First-principles data

tetragonal SrPt4B4 in #87 was studied in r2SCAN meta-GGA, where its unscreened plasma energy of the conduction electrons equals 3.73 eV, its minimum unscreened plasma energy over polarizations equals 3.05 eV, its lowest volume plasmon energy Ep equals 16.46 eV, its solar absorptivity of the opaque material equals 44 %, its T_lum (film thickness 10 nm) equals 23 % and its hyperbolic bandwidth equals 0.00 eV. hexagonal CaTa4O11 in #182 (at 600 K) was studied in r2SCAN meta-GGA, where its phononic part of the thermal conductivity equals 1.7 W/m-K, its phonon thermal conductivity of the isotopically pure crystal equals 1.7 W/m-K, its polycrystalline lattice thermal conductivity (100 nm grain size) equals 1.6 W/m-K, its lattice component of thermal diffusivity equals 0.59 mm²/s, its isochoric heat capacity per unit volume equals 2.95 MJ/(m³ K) and its Cv-weighted anharmonic phonon linewidth as % of frequency equals 7.4. Within r²SCAN shifted to the HSE06 gap, orthorhombic NaLiSc2F8 in #65 is found to have a refractive index for 589 nm light polarised parallel to the a-axis of 1.49, an index of refraction along b at a wavelength of 589 nm of 1.42 and a refractive index at 589 nm for light polarized along c of 1.47. Within r2SCAN meta-GGA, hexagonal La3Ir2In4 in #174 is found to have an imaginary dielectric function ε2 (interband only) at 3 eV of 12 and an imaginary dielectric function ε2 (interband only) at 5 eV of 7.9. tetragonal Ti3ReCo2 in #123 was studied in r2SCAN meta-GGA, where its formation energy from the elements equals -0.4 eV per atom. Sb4O2S2TeSe in Cm was studied in DD-RSH-CAM, where its calculated band gap Eg equals 1.3 eV. Measurements on CoAs (Pnma) find a volume of 13.52 Å³/atom (diffraction). Within r2SCAN meta-GGA, modderite (cobalt arsenide) is found to have a volume per atom of 13 A^3/atom. tetragonal AgUF6 in #132 was studied in r²SCAN+U, where its nearest-neighbour bond length d(U–F) equals 2.08 Å and its nearest-neighbour bond length d(Ag–F) equals 2.37 Å.